Computed values

Within r2SCAN+U, SrPuO<sub>3</sub> (space group Pnma) is found to have a Sr-site V<sub>zz</sub> of -5.78 ×10²¹ V/m², a η<sub>Q</sub>(Sr) of 0.44, a magnitude of the Sr quadrupole coupling constant of 42.6 MHz and a highest NQR transition frequency for Sr of 6.99 MHz.
CaCu5-type ThCo<sub>5</sub> was studied in DFT (r2SCAN), where its Th-site V<sub>zz</sub> equals 15.2 ×10²¹ V/m², its η<sub>Q</sub>(Th) equals 0.00, its magnitude of the Th quadrupole coupling constant equals 1146 MHz and its highest NQR transition frequency for Th equals 344 MHz.
Y<sub>2</sub>PtCuGa<sub>4</sub> (space group Amm2) was studied in DFT (r2SCAN), where its Cu-site V<sub>zz</sub> equals 1.74 ×10²¹ V/m², its η<sub>Q</sub>(Cu) equals 0.11, its magnitude of the Cu quadrupole coupling constant equals 9.27 MHz and its highest NQR transition frequency for Cu equals 4.64 MHz.
Within r2SCAN+rVV10, AgHg<sub>2</sub>BSe<sub>4</sub> (space group I-4) is found to have an Ag-site V<sub>zz</sub> of -3.60 ×10²¹ V/m², a η<sub>Q</sub>(Ag) of 0.00 and a η<sub>Q</sub>(B) of 0.00.
CaZnGa (space group P-6m2) was studied in DFT (r2SCAN), where its Ca-site V<sub>zz</sub> equals 0.10 ×10²¹ V/m², its η<sub>Q</sub>(Ca) equals 0.00, its magnitude of the Ca quadrupole coupling constant equals 0.094 MHz, its highest NQR transition frequency for Ca equals 0.020 MHz, its Zn-site V<sub>zz</sub> equals 9.55 ×10²¹ V/m² and its η<sub>Q</sub>(Zn) equals 0.00.
C22H42Si2 (space group P-1) was studied in r2SCAN+rVV10, where its Si-site V<sub>zz</sub> equals 4.16 ×10²¹ V/m² and its η<sub>Q</sub>(Si) equals 0.11.
Within DFT (r2SCAN), La8FeAg2 (space group C2/m) is found to have a Fe-site V<sub>zz</sub> of -3.50 ×10²¹ V/m², a η<sub>Q</sub>(Fe) of 0.31, an Ag-site V<sub>zz</sub> of 7.91 ×10²¹ V/m² and a η<sub>Q</sub>(Ag) of 0.75.
Within DFT (r2SCAN), CaTiO3 (space group P4mm) is found to have a Ca-site V<sub>zz</sub> of 1.19 ×10²¹ V/m², a η<sub>Q</sub>(Ca) of 0.00, a magnitude of the Ca quadrupole coupling constant of 1.17 MHz, a highest NQR transition frequency for Ca of 0.251 MHz, a Ti-site V<sub>zz</sub> of 2.14 ×10²¹ V/m² and a η<sub>Q</sub>(Ti) of 0.00. Experimentally, CaTiO3 (Pnma) has a field gradient asymmetry of 0.75 (for Ca, by solid-state nuclear magnetic resonance, on a powder) and a quadrupole coupling of 2.09 MHz (for Ca, for ⁴³Ca, by solid-state nuclear magnetic resonance, on a powder).
BaRhZn<sub>2</sub> (space group Cmcm) was studied in DFT (r2SCAN), where its Zn-site V<sub>zz</sub> equals 6.85 ×10²¹ V/m², its η<sub>Q</sub>(Zn) equals 0.10, its magnitude of the Zn quadrupole coupling constant equals 20.2 MHz and its highest NQR transition frequency for Zn equals 6.05 MHz.
Ba2PdCuSn4 (space group Amm2) was studied in DFT (r2SCAN), where its Pd-site V<sub>zz</sub> equals -2.50 ×10²¹ V/m², its η<sub>Q</sub>(Pd) equals 0.31, its magnitude of the Pd quadrupole coupling constant equals 39.9 MHz, its highest NQR transition frequency for Pd equals 11.7 MHz, its Cu-site V<sub>zz</sub> equals 1.40 ×10²¹ V/m² and its η<sub>Q</sub>(Cu) equals 0.08.
Within r2SCAN+rVV10, AuBr<sub>2</sub>Cl (space group P2<sub>1</sub>/c) is found to have a Cl-site V<sub>zz</sub> of 31.5 ×10²¹ V/m², a η<sub>Q</sub>(Cl) of 0.00, a magnitude of the Cl quadrupole coupling constant of 62.2 MHz and a highest NQR transition frequency for Cl of 31.1 MHz.
Hf<sub>2</sub>NbRh (space group P4/mmm) was studied in DFT (r2SCAN), where its Hf-site V<sub>zz</sub> equals 2.57 ×10²¹ V/m², its η<sub>Q</sub>(Hf) equals 0.00, its magnitude of the Hf quadrupole coupling constant equals 210 MHz, its highest NQR transition frequency for Hf equals 44.9 MHz, its Nb-site V<sub>zz</sub> equals 8.55 ×10²¹ V/m² and its η<sub>Q</sub>(Nb) equals 0.00.
Within DFT (r2SCAN), Sc<sub>8</sub>ZnGa<sub>2</sub> (space group C2/m) is found to have a Zn-site V<sub>zz</sub> of 1.23 ×10²¹ V/m², a η<sub>Q</sub>(Zn) of 0.90, a magnitude of the Zn quadrupole coupling constant of 3.62 MHz, a highest NQR transition frequency for Zn of 0.973 MHz, a Ga-site V<sub>zz</sub> of 3.20 ×10²¹ V/m² and a η<sub>Q</sub>(Ga) of 0.89.
La<sub>2</sub>FePt<sub>3</sub>Si<sub>4</sub> (space group P-4m2) was studied in DFT (r2SCAN), where its La-site V<sub>zz</sub> equals 3.71 ×10²¹ V/m², its η<sub>Q</sub>(La) equals 0.40, its magnitude of the La quadrupole coupling constant equals 18.5 MHz, its highest NQR transition frequency for La equals 3.89 MHz, its Fe-site V<sub>zz</sub> equals -3.46 ×10²¹ V/m² and its η<sub>Q</sub>(Fe) equals 0.00.
YZrSb (space group I4/mmm) was studied in r2SCAN+rVV10, where its Y-site V<sub>zz</sub> equals -3.85 ×10²¹ V/m², its η<sub>Q</sub>(Y) equals 0.00, its Zr-site V<sub>zz</sub> equals 0.96 ×10²¹ V/m², its η<sub>Q</sub>(Zr) equals 0.66, its magnitude of the Zr quadrupole coupling constant equals 4.09 MHz and its highest NQR transition frequency for Zr equals 1.15 MHz.
Within DFT (r2SCAN), Fe<sub>2</sub>Co<sub>4</sub>GaSi (space group R-3m) is found to have a Fe-site V<sub>zz</sub> of 0.12 ×10²¹ V/m², a η<sub>Q</sub>(Fe) of 0.00, a Ga-site V<sub>zz</sub> of 0.47 ×10²¹ V/m², a η<sub>Q</sub>(Ga) of 0.00, a magnitude of the Ga quadrupole coupling constant of 1.96 MHz and a highest NQR transition frequency for Ga of 0.981 MHz.